At the r²SCAN level, Sr3CaPd (space group Cm) shows a Bader volume averaged over Sr sites of 37.9 Å³, a Bader volume averaged over Ca sites of 36.1 Å³ and a Bader volume averaged over Pd sites of 54.2 Å³.

According to HSE06 with spin–orbit coupling, electrons as charge carriers in monoclinic NaZn(CO3)(OH) (space group Pc, monoclinic) has a thermopower at 600 K for a doping level of 1e+18 cm⁻³ of -501 μV K⁻¹, a thermopower at 600 K for a doping level of 1e+19 cm⁻³ of -305 μV K⁻¹ and a thermopower at 600 K for a doping level of 1e+20 cm⁻³ of -129 μV K⁻¹.

At the HSE06 level, monoclinic Tl2CaNpS4 (space group P2/m, monoclinic) shows a theoretical minimum direct band gap of 2.04 eV.

According to r²SCAN, cubic HoNi4Cd (space group F-43m, cubic) has a total magnetization excluding 4f moments of 0.60 μB per formula unit, a non-4f contribution to the magnetisation of 0.084 T and a percent spin polarization at the Fermi level excluding 4f moments of -24.

At the r²SCAN+rVV10 level, I4/mmm In(101) on I-4 Zr3Te(110) shows a work of separation (WoS) of 3.04 J/m2, a d_min (film–substrate) of 2.98 Å and a Φ(In) − Φ(Zr3Te) of 0.494 eV.

According to r²SCAN+rVV10 with HSE06 band edges, a Sn interstitial (Sn(i)) in ilmenite TiSnO3 (under the most favorable growth conditions for the defect) (remark: further charges may be stable) has a charge-state +1 formation energy (EF at the VB maximum) of 1.14 eV.

According to r²SCAN, rhombohedral LaAgO3 (space group R-3c, rhombohedral) has an interband imaginary permittivity ε″ at 0.5 eV of 23, an interband imaginary permittivity ε″ at 0.75 eV of 9.8, an interband imaginary permittivity ε″ at 1 eV of 11, an interband imaginary permittivity ε″ at 1.25 eV of 11, an interband imaginary permittivity ε″ at 1.5 eV of 8.7 and an interband imaginary permittivity ε″ at 2 eV of 3.4.

According to r²SCAN, triclinic Ba3GaAl5Si2O16 (space group P1, triclinic) has a mass per unit volume of 3.77 g/cm^3 and a cohesive energy per atom of 6.16 eV atom⁻¹.

At the r²SCAN level, orthorhombic Y3Al3Sn2 (space group Cmcm, orthorhombic) shows an Y 4d PDOS at EF (states/eV/Y atom) of 0.76, an Al 3p PDOS at EF (states/eV/Al atom) of 0.27, a Sn 5s PDOS at EF (states/eV/Sn atom) of 0.032 and a Sn 5p PDOS at EF (states/eV/Sn atom) of 0.21.

According to r²SCAN, rhombohedral Ni4AlSi3 (space group R3, rhombohedral) has an average net Bader charge per Ni atom of -0.68 e, an average net Bader charge per Al atom of 2.11 e and an average net Bader charge per Si atom of 0.21 e.

At the r²SCAN level, tetragonal CaTiPd6 (space group P4/mmm, tetragonal) shows an average net Bader charge per Ca atom of 1.32 e, an average net Bader charge per Ti atom of 1.60 e and an average net Bader charge per Pd atom of -0.49 e.

At the r²SCAN+rVV10 level, a Pm-3m Ni3Ge(100)/I4/mmm Bi2O2Se(112) stack (remark: this method failed a lab check: work of separation) shows a work of separation (WoS) of 2.15 J/m2.

At the HSE06 level, Si vacancy in 3C-SiC (space group F-43m) (remark: v_Si(+1) can rearrange into a lower defect; v_Si can rearrange into a lower defect) shows a net magnetic moment of the defect with charge +1 of 1 μ_B.

According to HSE06, SrPtTeO6 (space group P312) has an ε_inf of 3.81, an index of refraction of 1.95, a birefringence magnitude of 0.352, a sub-bandgap reflectance of 0.104 and a clamped-ion polarisability of 14.8 Å³ per formula unit.

At the DD-PBE0+SOC level, tetragonal Ga2Te5 (digallium pentatelluride) (space group I4/m, tetragonal) ([001]–[110] shear strain: +3.6%) shows a theoretical bandgap energy of 1.32 eV. Measurements on Ga2Te5 (I4/m) find a smallest direct gap of 1.36 eV (film, optical absorption corrected for scattering).

At the HSE12 level, orthorhombic MnRuZn4 (space group Immm, orthorhombic) (remark: not the ground state) shows a density of electronic states g(E) within roughly 0.2 eV on either side of the Fermi level of 0.197 states/eV per atom, a spin polarization ratio near the Fermi energy of -7.98 % and a maximum local spin moment of 4.414 μ_B.

At the PBEsol level, a neutral Fe antisite on the Ni site (Fe(Ni)) in tetragonal FeCoNi2 (space group P4/mmm, tetragonal) (32-atom supercell, referenced to the pure elements) shows a defect formation energy of 0.31 eV.

According to r²SCAN, hexagonal Eu2ZnGe3 (space group P6_3/mmc, hexagonal) has a volume of 23.1 Å^3/atom.

According to r²SCAN+rVV10, NiZrTe2 (space group Cmce) has a Ni 3d PDOS at EF (states/eV/Ni atom) of 0.21, a Zr 4d PDOS at EF (states/eV/Zr atom) of 0.24, a Te 5s PDOS at EF (states/eV/Te atom) of 0.005 and a Te 5p PDOS at EF (states/eV/Te atom) of 0.17.

According to r²SCAN+rVV10 with HSE06 band edges, P6_3/mmc AlTi4N3(0001) on C2/c LaNbO4(22-1) (remark: this method failed a lab check: a barrier's change between two metals on one substrate) has an n-type barrier height of 1.17 eV and a p-type barrier height of 4.10 eV.

According to r²SCAN, tetragonal Ba2SrMg (space group P4mm, tetragonal) has a Re(ε) at 633 nm of -6.0 and an imaginary part of the dielectric function at 633 nm of 8.3.

According to r²SCAN, orthorhombic RhPd3Pt4 (space group Immm, orthorhombic) has a ΔEf of 0.03 eV atom⁻¹.

According to r²SCAN+rVV10, hexagonal KSnAs (space group P6_3mc, hexagonal) has a shear modulus μ of 20 GPa and a Young's modulus of elasticity of 49 GPa.

According to r²SCAN with HSE06 band edges, F on the S site (F(S)) in monoclinic Rb2Ag4S3 (space group C2/m, monoclinic) (4i site at (0.36, 0, 0.46), under the growth conditions most favorable for the defect) (remark: further charges may be stable) has a ΔHf (EF = E_VBM + Eg/2) of 1.11 eV.

According to PBEsol, hexagonal Zn4InGaO7 (space group P6_3/mmc, hexagonal) (biaxial ε∥ = -3.6%, (11-20) plane) has a theoretical lowest direct band-gap energy E_dir of 1.006 eV.

At the r²SCAN level, hexagonal Hf3Co2RhGa3 (space group P-62m, hexagonal) shows a theoretical electronic band gap Eg with SOC included of 0.00 eV.

According to r²SCAN with HSE06 band edges, an O interstitial (O(i)) in monoclinic Dy2OS2 (space group P2_1/c, monoclinic) (under the most favorable growth conditions for the defect) has a ΔHf (EF = E_VBM + Eg/2) of 1.86 eV.

According to Meep, on r²SCAN+U with the gap of HSE06, Ni2PdO4 (space group Cmmm) has an extinction ratio of the wire grid at 248 nm of 41.4 dB and an optical transmission through the wire-grid polarizer (WGP) at 248 nm of 36 %.

According to HSE06, triclinic Pd(AsF6)2 (space group P-1, triclinic) has an ε_inf of 2.24, an index of refraction of 1.50, a birefringence magnitude of 0.097, a sub-bandgap reflectance of 0.039 and a clamped-ion polarisability of 13.3 Å³ per formula unit.

According to rVV10, rhombohedral Ca2LaN2 (space group R-3m, rhombohedral) has a min. optical phonon freq. at Γ (imag. as negative) of 60.17 cm⁻¹.

According to HSE06, rhombohedral Ba2BiTaO6 has a volume of 15.7 Å^3/atom.

According to r²SCAN+D3, magnesium aluminate spinel (space group Fd-3m, cubic) (remark: without LO-TO splitting) has a highest Γ-point phonon frequency of 778 cm⁻¹. Experimentally, it has a highest zone-centre phonon of 782 cm⁻¹ (cubic spinel, single crystal, Raman spectroscopy).